{"formula": "AuSi2P3", "sg": "Imm2", "xc": "r2SCAN", "density [g/cm3]": 5.01, "formation energy ΔEcp relative to the most competing phases [meV/atom]": 22, "cohesive energy (E_coh) [eV per atom]": 4.00, "density of states at the Fermi level [per eV per atom]": 0.10}
{"formula": "AlB2-type TiB2", "xc": "PBEsol", "density of states N(E) averaged over approximately EF ± 0.2 eV [states/eV per atom]": 0.130, "ħω_p (directional average) [eV]": 3.585, "free-carrier plasma energy in the ab plane [eV]": 3.689, "bare c-axis plasma frequency ωp,c [eV]": 3.367, "direction-averaged ρλ [10⁻¹⁶ Ω m²]": 23.12, "resistivity–mean free path product in the basal plane [10⁻¹⁶ Ω m²]": 21.27}
{"formula": "Ba2GeP2", "sg": "P2_1/c", "xc": "r²SCAN+rVV10", "low-frequency dielectric constant": 16.8}
{"formula": "GaFeLi2O4", "sg": "Pmn2_1", "xc": "r2SCAN", "density [g/cm3]": 3.91, "cohesive energy (E_coh) [eV per atom]": 4.79}
{"formula": "NbSCl", "sg": "P-3m1", "xc": "r²SCAN+D4", "magnetic moment per atom [μB/atom]": 0.00}
{"formula": "AsTe3", "sg": "R-3m", "xc": "optB86b-vdW", "magnetic moment per atom [μB/atom]": 0.00}
{"formula": "Hg2Sb2HBr", "sg": "R3m", "xc": "r²SCAN+rVV10", "density [g/cm3]": 6.24, "formation energy ΔEcp relative to the most competing phases [meV/atom]": 246, "cohesive energy (E_coh) [eV per atom]": 1.74}
{"formula": "SnCaF6", "sg": "Fm-3m", "xc": "r²SCAN+rVV10", "remark": "without LO-TO splitting", "maximum zone-center phonon frequency (no LO-TO splitting) [cm-1]": 636}
{"formula": "BaMnBeAs2", "sg": "P4/nmm", "xc": "HSE06", "calculated bandgap energy [eV]": 0.86}
{"formula": "KCo4S4", "sg": "Cmmm", "xc": "r2SCAN", "formation energy per atom [eV per atom]": -0.58}
{"formula": "cubic ScN", "observed": "volume 10.94 Å³/atom (diffraction)", "xc": "PBEsol", "atomic volume [Å³ per atom]": 11.2}
{"formula": "EuOsB4", "sg": "Cmmm", "xc": "r2SCAN", "bulk modulus B [GPa]": 217}
{"formula": "half-Heusler SnPtTi", "observed": "volume 19.48 Å³/atom (diffraction)", "xc": "LDA", "atomic volume [Å³ per atom]": 18.9}
{"formula": "Al4As3P", "sg": "P-43m", "xc": "PET-OMAD-S (machine-learned potential)", "polycrystalline shear modulus in the Voigt-Reuss-Hill approximation [GPa]": 37.09, "Young's modulus E in the Hill approximation [GPa]": 94.75, "highest Gamma-point phonon wavenumber of the calculated cell [cm-1]": 390.8, "energy relative to the composition-weighted average of AlAs and AlP in their F-43m forms [meV/atom]": 3.762, "ν_VRH": 0.277, "empirically predicted hardness HV [GPa]": 5.601}
{"formula": "Mn2NaO4", "sg": "C2/m", "xc": "r²SCAN+U", "remark": "the magnetic order is undecided", "magnetic moment per atom [μB/atom]": 1.00}
{"formula": "CuSm2KSe4", "sg": "Cmcm", "xc": "r2SCAN", "atomic volume [Å³ per atom]": 26.7}